Compound	Symmetry	System	Method	Result	measured
SnGeSe2	P4/mmm	-	r²SCAN+rVV10	net spin moment 0.00 μB per atom	-
tetragonal Hf₂Cu	I4/mcm, no. 140	-	DFT (r2SCAN)	net spin moment 0.00 μB per atom	-
LaIr2Ga3	P6/mmm	-	DFT (r2SCAN)	crystal density 11.22 g/cm^3; atomization energy per atom 5.08 eV/atom; electronic DOS g(EF) 0.62 per eV per atom	-
CaCN2	R-3m	+4.5% uniaxial strain along [0001]	DFT (PBEsol)	minimum optical phonon frequency ω_min at the Γ point (imaginary modes negative) 229.3 cm^-1; direction-averaged lattice contribution to the thermal conductivity at 300 K 18.56 W/mK; κph(300 K) perpendicular to the c axis 16.87 W/mK; c-axis phonon thermal conductivity κph at T = 300 K 21.94 W/mK; average κL at 300 K (isotopically pure) 18.87 W/mK	-
cubic KSi₂O₃F₃	F4̄3m, no. 216	-	DFT (r2SCAN)	net spin moment 0.00 μB per atom	-
defect chalcopyrite zinc indium telluride	-	-	DFT (r2SCAN)	crystal density 5.56 g/cm^3; decomposition energy (negative if stable) -23 meV per atom; atomization energy per atom 2.70 eV/atom	density = 5.83 g/cm³ (defect chalcopyrite)
monoclinic CrNbVO₆	Cm, no. 8	-	DFT (r2SCAN)	crystal density 5.11 g/cm^3; decomposition energy (negative if stable) 13 meV per atom; atomization energy per atom 6.19 eV/atom	-
infinite-layer SrCuO₂	P4/mmm, no. 123	-	hybrid DFT (HSE06)	calculated VBM–CBM gap 2.15 eV	SrCuO2 (phase not stated): optical gap = 1.8 eV (charge-transfer gap)
Na2Li3Fe5O10	Pm	-	r²SCAN+U	formation energy from the elements -1.85 eV/atom	-
hexagonal BN (boron nitride)	P6̄m2, no. 187	(0001) biaxial strain, ε = -3%	DFT (LDA)	cell volume per atom 8.1 Å³/atom	unstrained BN (F-43m): volume = 5.91 Å³/atom (diffraction)
rhombohedral Li₈GaGe	R3̄m, no. 166	-	DFT (r2SCAN)	formation energy from the elements -0.26 eV/atom	-
trigonal Sc₂CBr₂	P3̄m1, no. 164	-	HSE06+D3	calculated direct band gap 1.99 eV; crystal density 4.55 g/cm^3	-
hexagonal NaSnN	P6₃mc, no. 186	-	r²SCAN+rVV10	crystal density 4.96 g/cm^3; decomposition energy (negative if stable) 18 meV per atom; atomization energy per atom 3.34 eV/atom	-
orthorhombic In₂GaN₃	Immm, no. 71	-	DFT (PBEsol)	minimum optical phonon frequency ω_min at the Γ point (imaginary modes negative) -156.6 cm^-1	-
orthorhombic BaRh₃P₃	Fmmm, no. 69	-	DFT (PBEsol)	crystal density 6.24 g/cm^3; electronic DOS g(EF) 0.46 per eV per atom	-
rhombohedral LiCr₃O₆	R3, no. 146	-	r²SCAN+U	net spin moment 0.70 μB per atom	-